| compound | symmetry | system | theory | remark | result | expt. |
|---|---|---|---|---|---|---|
| cubic PbTiO3(100)/Cu2CdSnS4(001) | - | - | r2SCAN+rVV10 | - | work of separation 0.83 J m-2; shortest interatomic distance across the interface 1.95 Å; interfacial dipole 0.15 eV | - |
| ordered Mg0.125Zn0.875S0.125Se0.875 | P3m1, #156 | - | r2SCAN | - | lowest q = 0 optical phonon frequency ν_opt (minus sign if imaginary) 24.33 cm^-1; lattice thermal conductivity (κxx + κyy + κzz)/3 at 300 K 12.01 W m-1 K-1; 300 K lattice thermal conductivity (LTC) transverse to the c axis 13.25 W m-1 K-1; lattice thermal conductivity in the c direction at 300 K 9.510 W m-1 K-1; orientation-averaged phonon thermal conductivity at 300 K for isotopically pure material 12.61 W m-1 K-1 | - |
| La7Co2In3 intermetallic | Cmmm, #65 | - | r2SCAN | - | mean atoms-in-molecules (AIM) basin volume for La 26.8 Å³; mean atoms-in-molecules (AIM) basin volume for Co 20.1 Å³; mean atoms-in-molecules (AIM) basin volume for In 43.5 Å³ | - |
| KTl2InF6 | P21/c | - | r2SCAN | - | distance to the convex hull 0.0 meV atom⁻¹; cohesive energy per atom 3.81 eV atom⁻¹; mass per unit volume 6.00 g/cc; energy of formation including the spin-orbit interaction -2.500 eV atom⁻¹ | - |
| Zr4N3 | I4/mmm | (100) surface, 4.5 Å film | HSEsol | - | density of states within about 0.2 eV of the Fermi energy 0.292 states/eV per atom | - |
| manganese cobalt gallium silicide (Mn4Co8GaSi3) | R-3m, #166 | - | r2SCAN | - | μ0M 1.26 T; electron spin polarisation at εF 84 % | - |
| FeCo4Ni | P3m1 | - | PET-OMat-S (machine-learned potential) | - | lowest q = 0 optical phonon frequency ν_opt (minus sign if imaginary) 72.97 cm^-1 | - |
| Cu(001)–tetragonal zirconia-structured ZrO2(001) interface | - | - | r2SCAN+rVV10 | this method failed a lab check: a work of adhesion's change between two substrates | work of separation 1.03 J m-2; work of adhesion (limited to the metal's work of cohesion) 1.03 J m-2; contact angle (CA) 119 ° | Cu on ZrO2: work of adhesion 0.65 J/m² (liquid metal) |
| HfTa2VC2 | Pm | - | PBEsol | - | lowest q = 0 optical phonon frequency ν_opt (minus sign if imaginary) 119.5 cm^-1 | - |
| HgZn3S4 | Amm2 | Ima2 order | PBEsol | - | E − E(P-43m ordering) 8.189 meV atom⁻¹ | - |
| Y4GePS2 | P2/m | - | r2SCAN | metallic, and in good metals electrons carry most of the heat | B/G 1.44; compressional wave velocity 5.84 km s⁻¹; S-wave velocity VS 3.50 km s⁻¹; average elastic wave velocity vm 3.88 km s⁻¹; Debye temperature θD 407 K; κL,min 0.89 W m-1 K-1 | - |
| samarium iron hydride (SmFe2H6) | R3m, #160 | spin polarisation off | r2SCAN | - | mass per unit volume 6.79 g/cc; density of states at the Fermi level 1.041 per eV per atom | - |
| molybdenum platinum carbide (Mo3Pt3C) | C2/m, #12 | - | r2SCAN | - | total magnetic moment per atom 0.0 μ_B/atom | - |
| Hg5S2Se2Te | I-4m2 | (100) surface, 4.3 Å film | PBEsol | - | surface electron affinity 4.3 eV | - |
| Sc3CoSn intermetallic | P63/mmc, #194 | - | r2SCAN | - | Im ε_inter at ħω = 3 eV 18; Im ε_inter at ħω = 5 eV 8.5 | - |
| ordered CdSnAs1.5P0.5 | C2, #5 | (001)-oriented surface, terminated by a half-occupied layer of As, with Cd beneath, from the bulk band edges | r2SCAN+rVV10 | - | surface electron affinity 4.6 eV | - |
| lead telluride (PbTe) | P63/mmc, #194 | +1.6% axial strain along [11-20] at fixed cross-section | LDA | without LO-TO splitting | ω_max(Γ) 109 cm^-1 | unstrained PbTe (rock salt, Fm-3m): highest zone-centre phonon 18 cm⁻¹ (5 K, optical spectroscopy) |
| zirconium rhodium aluminum germanide (Zr3RhAl3Ge2) | P-62m, #189 | - | r2SCAN | - | g(EF) 0.58 per eV per atom | - |
| C20H16N2 | P21, #4 | - | r2SCAN+rVV10 shifted to the HSE06 gap | - | optical absorption edge at 1 μm⁻¹ (direct transitions only) 3.17 eV; calculated onset energy in excess of the band gap Eg 0.03 eV; optical absorption edge at 10 μm⁻¹ (direct transitions only) 3.62 eV; direct absorption coefficient at 589 nm 0.00 per μm; limiting efficiency of a 0.5-micrometre-thick solar cell based on the direct absorption spectrum 3.0 % | - |
| W2Rh3Ir3 intermetallic | P-6m2, #187 | - | r2SCAN | - | Im ε_inter at ħω = 3 eV 39; Im ε_inter at ħω = 5 eV 12 | - |
| VMoCo6 intermetallic | P-6m2, #187 | - | r2SCAN | - | unsigned quadrupole coupling constant (QCC) of Mo 1.33 MHz; highest zero-field quadrupole resonance frequency of the Mo nuclei 0.400 MHz | - |
| LiFe2I6 | C2/c | - | r2SCAN | - | total magnetic moment per atom 0.0 μ_B/atom | - |
| ordered In0.5Al0.5P0.5Sb0.5 | R3m, #160 | (11-20)-oriented surface, thickness t = 10.5 Å | PBEsol | - | calculated min. direct gap 0.855 eV | - |
| Rb2LiTiBr6 | C2/m | - | HSE06 | - | calculated E_gap 2.4 eV | - |
| palladium antimonide (Pd5Sb) | C2/m, #12 | - | r2SCAN | - | average Bader charge of Pd -0.14 e; average Bader charge of Sb 0.69 e | - |
| Ti2VCN2 | Cm, #8 | - | BLYP | doubtful: it includes the strain energy of another functional's geometry | formation energy -1.0 eV atom⁻¹ | - |
| FeVO4·H2O | P-1, #2 | (001)-oriented surface, O-terminated, with O and FeH2 beneath | r2SCAN+U | - | energy of occupied surface states above the valence band maximum 0.11 eV; mean of the two principal surface stresses (tension positive) 1.2 N/m | - |
| chromium boride (CrB) | Cmcm, #63 | - | r2SCAN | - | pressure coefficient of the highest-frequency mode 4.0 cm-1/GPa; −∂ln ν/∂ln V for the topmost phonon mode 1.37; bulk modulus B 282 GPa | bulk modulus 269 GPa (powder, X-ray diffraction under hydrostatic compression) |
| barium bismuth selenide (BaBi2Se4) | Cmcm, #63 | - | HSE06 + SOC | - | S (undoped, 300 K) -336 uV/K; S (undoped, 600 K) -200 uV/K; S (undoped, 900 K) -150 uV/K | - |
| monolayer PtO2 stacked on monolayer In2Se3-tet | - | - | HSE06 with r2SCAN's spin-orbit shift | - | calculated band gap Eg of In2Se3-tet 1.504 eV; calculated band gap Eg of PtO2 3.429 eV | - |
| strontium manganese tin oxide (Sr2MnSnO6) | P4/mmm, #123 | - | HSE06 | - | largest absolute integrated magnetization in any Mn atomic sphere 2.59 Bohr magnetons | - |
| NbPd4Au intermetallic | C2/m, #12 | - | r2SCAN | - | Nb 4d electron count per atom (filled states) 4.0; EF-referenced center of mass of the occupied Nb 4d partial DOS -2.91 eV; Pd 4d electron count per atom (filled states) 9.3; EF-referenced center of mass of the occupied Pd 4d partial DOS -3.03 eV; Au 5d electron count per atom (filled states) 9.6; EF-referenced center of mass of the occupied Au 5d partial DOS -4.83 eV | - |